crystal & symmetry & method & remark & result & experimental value \\
\hline
Bi12HfO20 & I23, cubic & HSE06 & - & calculated minimum direct band gap 3.89 eV & - \\
Ca3Cr2(SeO3)6 & R-3c, rhombohedral & HSE06 & - & calculated minimum direct band gap 4.50 eV & - \\
AuSiP & R3m, rhombohedral & r2SCAN & - & calculated minimum direct band gap 1.29 eV; calculated SOC-corrected band gap 1.00 eV & - \\
CHN5O2 & P2_1, monoclinic & HSE06 & - & calculated minimum direct band gap 4.91 eV; calculated SOC-corrected band gap 4.86 eV & - \\
ordered K0.5Li0.5GaBr4 & R-3, rhombohedral & HSE06 & - & calculated minimum direct band gap 4.76 eV; calculated SOC-corrected band gap 4.59 eV; calculated minimum direct band gap with spin-orbit coupling 4.59 eV & - \\
BaCu3InS4 & Ama2, orthorhombic & HSE06 & - & calculated minimum direct band gap 2.03 eV; calculated SOC-corrected band gap 2.03 eV & band gap = 2.02 eV (UV-vis diffuse reflectance) \\
Mn2Sb3O5I3 & P-1, triclinic & r²SCAN+U+rVV10 & - & calculated minimum direct band gap 2.12 eV; calculated SOC-corrected band gap 2.02 eV & - \\
BaNb3O7N & Cm, monoclinic & HSE06 & - & calculated minimum direct band gap 2.71 eV; calculated SOC-corrected band gap 2.70 eV & - \\
Cu2CdSiTe2Se2 & Fmm2, orthorhombic & r²SCAN+rVV10 & - & calculated minimum direct band gap 0.58 eV; calculated SOC-corrected band gap 0.49 eV & - \\
ErBi2O4Br & P4/mmm, tetragonal & r2SCAN & 4f levels left out & calculated minimum direct band gap 2.25 eV; calculated SOC-corrected band gap 1.67 eV; calculated minimum direct band gap with spin-orbit coupling 2.09 eV & - \\
Cs2AgNbS4 & Fddd, orthorhombic & r²SCAN+rVV10 & - & calculated minimum direct band gap 2.59 eV & - \\
Cs3TaTe4 & I-43m, cubic & HSE06 & - & calculated minimum direct band gap 2.22 eV; calculated SOC-corrected band gap 2.05 eV; calculated minimum direct band gap with spin-orbit coupling 2.05 eV & - \\
LiY2OsO6 & P2_1/c, monoclinic & r2SCAN & - & calculated minimum direct band gap 1.23 eV; calculated SOC-corrected band gap 1.10 eV & - \\
Sr2AcUO6 & P2_1/c, monoclinic & HSE06 & - & calculated minimum direct band gap 3.96 eV & - \\
AuF & I41/amd & HSE06 & - & calculated minimum direct band gap 1.60 eV; calculated SOC-corrected band gap 1.38 eV; calculated minimum direct band gap with spin-orbit coupling 1.38 eV & - \\
NaAgIn2S4 & I-4 & HSE06 & - & calculated minimum direct band gap 2.22 eV; calculated SOC-corrected band gap 2.22 eV & - \\
BaCuAsS4 & I-4 & HSE06 & - & calculated minimum direct band gap 2.07 eV; calculated SOC-corrected band gap 2.07 eV & - \\
La2B4O9 & P-1, triclinic & HSE06 & - & calculated minimum direct band gap 6.91 eV; calculated SOC-corrected band gap 6.88 eV & - \\
HgReO4Cl & C2/m, monoclinic & HSE06 & - & calculated minimum direct band gap 4.40 eV; calculated SOC-corrected band gap 4.22 eV; calculated minimum direct band gap with spin-orbit coupling 4.35 eV & - \\
BaInIO6 & P312, trigonal & HSE06 & - & calculated minimum direct band gap 4.16 eV; calculated SOC-corrected band gap 4.12 eV; calculated minimum direct band gap with spin-orbit coupling 4.15 eV & - \\
samarium tantalate (SmTaO4) & P2/c, monoclinic & GW (G₀W₀@r²SCAN) & 4f levels left out & calculated minimum direct band gap 6.64 eV; spectral weight of the quasiparticle peak at the VBM 0.77; quasiparticle weight at the conduction band minimum 0.82; calculated SOC-corrected band gap 6.17 eV; calculated minimum direct band gap with spin-orbit coupling 6.59 eV & SmTaO4 (C2/c): optical gap = 3.68 eV (diffuse reflectance) \\
SrCd2O3 & C2/m, monoclinic & HSE06 & - & calculated minimum direct band gap 2.40 eV & - \\
TiV2Se4 & Fdd2 & r2SCAN & - & calculated minimum direct band gap 0.62 eV & - \\
CdI2-type tin diselenide & - & PBE+D3 & - & calculated minimum direct band gap 0.83 eV & smallest direct gap = 1.62 eV (CdI2 type, single crystal, 300 K, forbidden direct transitions, optical absorption edge) \\